The (100) surface plane of Ca2In3 (Fdd2) (5.4 Å film) was studied in PBEsol, where its specific surface energy equals 0.75 J m-2.
A F self-interstitial in lithium hexafluoroantimonate(V) (R-3) was studied in HSE06, where its (+/0) thermodynamic transition level above the valence band edge equals 1.59 eV, its donor ionization energy (+/0) equals 6.17 eV, its acceptor ionization energy (0/−) equals 3.42 eV and its (0/−) thermodynamic transition level below the conduction band edge equals 4.34 eV.
Within r²SCAN, CrPdP (P-62m) is found to have a total magnetic moment per atom of 1.06 Bohr magnetons per atom.
Within r²SCAN, Sc3CuAg2 (P4/mmm) is found to have a spectral width of the hyperbolic regime of 0.00 eV and a mean interband ε″ (800–2500 nm) of 19.
Within r²SCAN, Mg6Si2N (Fm-3m) is found to have a shear modulus of 45.8 GPa, an elastic modulus of 112 GPa, a Poisson's ratio of 0.23, a theoretical density of 2.37 g/cc, an inverse volume compressibility of 68.4 GPa and a universal anisotropy index (5G_V/GR + KV/KR − 6) of 0.31.
tantalum diantimonide (C2/m) was studied in HSE06 + SOC, where its Seebeck coefficient at zero doping and T = 300 K equals -16 uV/K, its Seebeck coefficient at zero doping and T = 600 K equals -31 uV/K and its Seebeck coefficient at zero doping and T = 900 K equals -36 uV/K.
Within HSE06, Ra2CeTaO6 (C2/m) is found to have a calculated electronic band gap of 2.49 eV.
Within PBEsol, ordered Hf0.5Zr0.5Ta2MoC3 (Pm) (-0.75% biaxial strain in the (010) plane) is found to have a near-Fermi-level density of states (DOS, window half-width ≈ 0.4 eV) of 0.321 states/eV per atom, an elastic strain energy of 2.470 meV atom⁻¹ and a mean in-plane stress σ∥ (positive = tensile) of -4.250 GPa.
Within r²SCAN, SrGaAl (P4/nmm) is found to have an elastic constant C11 of 88.9 GPa, an elastic constant C12 of 23.7 GPa, an elastic constant C13 of 24.5 GPa, an elastic constant C33 of 58.5 GPa, an elastic constant C44 of 35.1 GPa and an elastic constant C66 of 42.3 GPa.
AuZn2 (P-62m) was studied in r²SCAN, where its volume equals 15.7 Å3/atom.
benitoite-type BaSi4O9 was studied in r²SCAN, where its refractive index n⊥ for polarisation normal to c equals 1.668 and its n (E ∥ c) equals 1.643.
Within r2SCAN+rVV10 shifted to the HSE06 gap, Rb2LaCeSe4 (P2/m) is found to have a n(589 nm, E ⊥ ab) of 2.05, an index of refraction along b at a wavelength of 589 nm of 2.16 and a refractive index na at 589 nm of 2.17.
Within r²SCAN, BaNi2Sb2 (P21/m) is found to have a Ba 5d PDOS at EF (states/eV/Ba atom) of 0.45, a Ni 3d PDOS at EF (states/eV/Ni atom) of 0.80, a Sb 5s PDOS at EF (states/eV/Sb atom) of 0.054 and a Sb 5p PDOS at EF (states/eV/Sb atom) of 0.45.
Within r2SCAN+rVV10, orthorhombic Ni3B(011) on a cubic LiCl(100) substrate (remark: this method failed a lab check: work of separation) is found to have a work of separation of 0.67 J m-2.
Within r²SCAN, Nb2Co3Rh3 (Pmmm) is found to have an electronic density of states at the Fermi level N(EF) of 0.54 per eV per atom.
Within r²SCAN, calcium carbonate (P321) is found to have a position of the strongest Raman peak of 1093 cm^-1, a percent of the area under the Raman spectrum due to the strongest band of 22, a scattering efficiency of the strongest Raman line of 21 ×10⁻⁹ per cm per sr, a total Raman scattering efficiency of 96 ×10⁻⁹ per cm per sr and a mean ε∞ of 2.62. As measured, CaCO3 (R-3c) has an electronic permittivity of 2.17 (along c, infrared reflectance).